DFT-r2SCAN run on TiRuO₄ (Cmmm, No. 65) finished: total magnetic moment per atom = 0.00 μB per atom
r2SCAN+rVV10 run on Rb₂BaUTe₄ (P2/m, No. 10) finished: total magnetic moment per atom = 0.00 μB per atom
HSEsol run on Lu₁₂Y₁₁AgO₂₄(O₂)₁₂ (Cm, No. 8) (remark: the magnetic order is undecided) finished: total magnetic moment per atom = 0.03 μB per atom
r2SCANh run on rock-salt CoO (Fm-3m) finished: total magnetic moment per atom = 0.00 μB per atom
r2SCAN+U run on BiMg₂Fe₃O₉ (P6₃22, No. 182) (remark: the magnetic order is undecided) finished: total magnetic moment per atom = 0.00 μB per atom
WC run on Ca2CrSbO6 (C2/m), spins 120° spiral finished: total magnetic moment per atom = 0.00 μB per atom; vs measured: Ca2CrSbO6 (P21/c): saturation moment per atom 0.235 μB (polycrystal, 2 K, magnetization)
r2SCAN+SOC run on FePt4Pd3 (I4/mmm) finished: total magnetic moment per atom = 0.73 μB per atom
DFT-PBEsol run on Tm₃Sb (P4₂/n, No. 86) (remark: 4f moments left out) finished: total magnetic moment per atom = 0.00 μB per atom
vdW-DF-cx run on VSe (Cmcm, No. 63) finished: total magnetic moment per atom = 0.00 μB per atom
DFT-PBEsol run on O'3-NaNiO₂, +0.75% (001) biaxial strain finished: total magnetic moment per atom = 0.25 μB per atom
DFT-r2SCAN run on PuCuSbH (P3m1, No. 156) finished: total magnetic moment per atom = 0.00 μB per atom
HSE06+D3 run on LiBaHgGaPo₄ (I4̄, No. 82) finished: total magnetic moment per atom = 0.00 μB per atom
r2SCAN+rVV10 run on Ru₂OBr₈ (C2/m, No. 12) finished: total magnetic moment per atom = 0.00 μB per atom
DFT-r2SCAN run on Mn6NiPt (P4/mmm) finished: total magnetic moment per atom = 0.99 μB per atom
BEEF-vdW run on CrWTiHf₂N₅ (Imm2, No. 44) finished: total magnetic moment per atom = 0.18 μB per atom
DFT-r2SCAN run on Hf₆PtAl₂ (P6̄2m, No. 189) finished: total magnetic moment per atom = 0.00 μB per atom
HSE12 run on RuCoAl (Cmcm, No. 63), +1.6% (001) biaxial strain finished: total magnetic moment per atom = 0.96 μB per atom
r2SCAN+rVV10 run on NHF₆ (R3m, No. 160) finished: total magnetic moment per atom = 0.00 μB per atom
DFT-r2SCAN run on Mn14FeCo (P4/mmm) finished: total magnetic moment per atom = 0.61 μB per atom
PBEsol+SOC run on BaMn₂SbAs (I4mm, No. 107) (remark: not the ground state) finished: total magnetic moment per atom = 0.82 μB per atom
r2SCAN+rVV10 run on GaGe2As (I-42d) finished: total magnetic moment per atom = 0.00 μB per atom
DFT-r2SCAN run on PrNiSbO₆ (P312, No. 149) (remark: 4f moments left out) finished: total magnetic moment per atom = 0.00 μB per atom
DFT-r2SCAN run on Cu₆MgS₆ (R3̄m, No. 166) finished: total magnetic moment per atom = 0.00 μB per atom
DFT-r2SCAN run on Hf₂GeN (P6₃/mmc, No. 194) finished: total magnetic moment per atom = 0.00 μB per atom